Na2TlTiBr6 in P1, no. 1 by r²SCAN+U+rVV10 → mean electron mass 7.50 electron masses
Sc6P3TeSe2 in C2/m, no. 12 by HSE06 hybrid DFT → density of states within about 0.4 eV of the Fermi level 0.323 states/eV per atom
Zr3Pd2In in P4/mmm, no. 123, Pd_In (q = 0), periodic cell with 24 atoms by HSE06 hybrid DFT → density of states within about 0.4 eV of the Fermi level 0.818 states/eV per atom
Ga5AlN2Sb4 in P3m1, no. 156 by HSE06 hybrid DFT → density of states within about 0.4 eV of the Fermi level 0.099 states/eV per atom
MgGaAlO4 in P4122, no. 91 by r2SCAN meta-GGA → strongest Raman line 440 cm-1, strongest Raman line percent of area 27, strongest Raman line efficiency 10 ×10⁻⁹ per cm per sr, total Raman efficiency 37 ×10⁻⁹ per cm per sr, mean electronic permittivity 3.24
Ca3Se2Te in P-3m1, no. 164 by DD-PBE0 → calculated smallest direct gap 3.353 eV
MgNiO2 in R-3m, no. 166, temperature: 300, grain: 20 by r²SCAN+U (remark: without scattering by spins) → lattice thermal conductivity in its best direction at 300 K by the Boltzmann equation in r2SCAN+U 26.82 W/(m K), mean lattice thermal conductivity with one isotope of each element at 300 K by the Boltzmann equation in r2SCAN+U 26.67 W/(m K), lattice thermal conductivity along a at 300 K by the Boltzmann equation in r2SCAN+U 26.82 W/(m K), lattice thermal conductivity along b at 300 K by the Boltzmann equation in r2SCAN+U 26.82 W/(m K), lattice thermal conductivity along c at 300 K by the Boltzmann equation in r2SCAN+U 21.78 W/(m K)
BaRhIrSb2 in I-4m2, no. 119 by r²SCAN+rVV10 → plasma frequency 3.91 eV, rms Fermi velocity 5.39 ×10⁵ m/s, resistivity times mean free path 18.3 ×10⁻¹⁶ Ω m², lowest plasma frequency 3.72 eV, highest plasma frequency 4.27 eV, resistivity times mean free path along best axis 16.3 ×10⁻¹⁶ Ω m²
Ru2AgCu4 in R3m, no. 160 by vdW-DF-cx → density of states within about 0.2 eV of the Fermi level 0.857 states/eV per atom
Zr4AlSn in I422, no. 97 by r2SCAN meta-GGA → interband ε2 (3 eV) 11, interband ε2 (5 eV) 9.9
SrCrO3 in P21/m by r²SCAN+U → mean Bader charge (Sr) 1.64 e, mean Bader charge (Cr) 2.05 e, mean Bader charge (O) -1.23 e
La3Pd in Pnma, no. 62 by r2SCAN meta-GGA → width of hyperbolic range 0.00 eV, mean interband ε2 from 800 to 2500 nm 55
TiCu4ZnAl2 in P4/mmm, no. 123 by HSE06 hybrid DFT → lowest optical phonon at the zone centre (negative if imaginary) 103.9 cm⁻¹
brucite (magnesium hydroxide) by LAK → lattice constant a 3.146 Å, lattice constant c 4.702 Å [expt.: a = 3.14, c = 4.76 Å (four-circle X-ray diffraction)]
Ba2RuOF6 in Cc, no. 9, (010) facet, F termination above F and Ba by r2SCAN meta-GGA → outer atoms move out from slab middle (F) -0.08 Å
Cu3Sn in Cmcm, no. 63, copper–tin anti-site defect pair, charge: 0 by r2SCAN meta-GGA → energy to exchange two nearby atoms 1.06 eV
Hf5Co6Al in Immm, no. 71 by r2SCAN meta-GGA → sizes of spin moments (with spin-orbit coupling, Hf) 0.18 μB, sizes of spin moments (with spin-orbit coupling, Co) 1.28 μB, net spin moment (with spin-orbit coupling) 5.12 μB per formula unit
hexagonal CoSn(0001)/rhombohedral ZnTiO3(0001) interface by r²SCAN+rVV10 with HSE06 band edges (remark: this method failed a lab check: a barrier's change between two metals on one substrate) → electron barrier 2.11 eV, hole barrier 2.65 eV
orthorhombic lanthanum tantalate by r2SCAN meta-GGA → net moment 0.00 μB per atom
SrMoSbO6 in P-31c, no. 163 by r²SCAN+U → gap slope with pressure -1.2 meV/GPa, calculated gap slope with log volume 0.10 eV, calculated least direct gap slope with log volume 0.06 eV, log moment slope with log volume 0.13, hydrostatic bulk modulus 83.2 GPa
ordered RuGa0.5Al0.5 in Fm-3m, no. 225, in the Co2GaAl lattice by SOGGA → lowest optical phonon at the zone centre (negative if imaginary) 258.2 cm⁻¹
TaRh2Al in P4/mmm, no. 123 by DFT (PBEsol) → elastic Debye temperature 427.5 K
ordered CdTe0.5S0.5 in P-4m2, no. 115 by r²SCAN + SOC (remark: The undoped crystal's own electrons and holes change the coefficient by 10 μV/K or more up to 10¹⁸ per cm³ at 900 K, and the second set's often at heavier doping and lower temperature too. Those values hang on the gap, and on giving electrons and holes the same relaxation time. r2SCAN usually makes a gap too narrow. HSE06 gives these bands a gap of 1.15 eV) → undoped Seebeck coefficient (600 K) -442 μV/K, undoped Seebeck coefficient (900 K) -304 μV/K
InS in Pnnm, -3.6% biaxial strain in the (100) plane by DFT (PBEsol) → energy relative to the unstrained cell 11.80 meV/atom, mean in-plane stress, positive in tension -2.263 GPa